| Formula | Space group | Case | observed | Functional | Remark | Result |
|---|---|---|---|---|---|---|
| monoclinic zirconium dioxide | #14 | C_O–La_Zr | - | PBE0 | the host may rearrange around C_O(+4) | binding energy of the complex (energy released on pairing) for (C_O–La_Zr) (q = +3) formed from C_O (q = +4) + La_Zr (q = -1) 1.38 eV |
| tetragonal BaAl2Si2 (barium aluminum silicide) | #139 | - | - | r²SCAN | - | asymmetry parameter of the electric field gradient at Si 0.00 |
| orthorhombic Sr3FeN3 (strontium iron nitride) | #63 | at 600 K | - | r²SCAN | - | lattice thermal conductivity along the a axis within a single 100 nm grain 1.5 W/m·K; κL along b in a single 100 nm grain 1.5 W/m·K; κL along c in a single 100 nm grain 1.9 W/m·K |
| rhombohedral zinc oxide | #160 | - | ZnO (P63mc): volume = 11.90 Å³/atom (293 K, diffraction) | Tersoff (force field) | - | V/N 12 Å3/atom |
| tetragonal intermetallic Fe8Ir | #139 | (100) facet | - | r²SCAN | - | surface energy σ 2.5 J/m^2 |
| monoclinic BaSr4N2Se2 | #12 | - | - | r2SCAN+D3(BJ) | - | V/N 27 Å3/atom |
| cubic tantalum trioxide | #221 | - | - | MS-B86bl | - | DOS near EF (about ±0.4 eV) 0.717 states/eV per atom |
| monoclinic ZrGeSi | #15 | - | - | r²SCAN | - | bulk elastic modulus 127 GPa |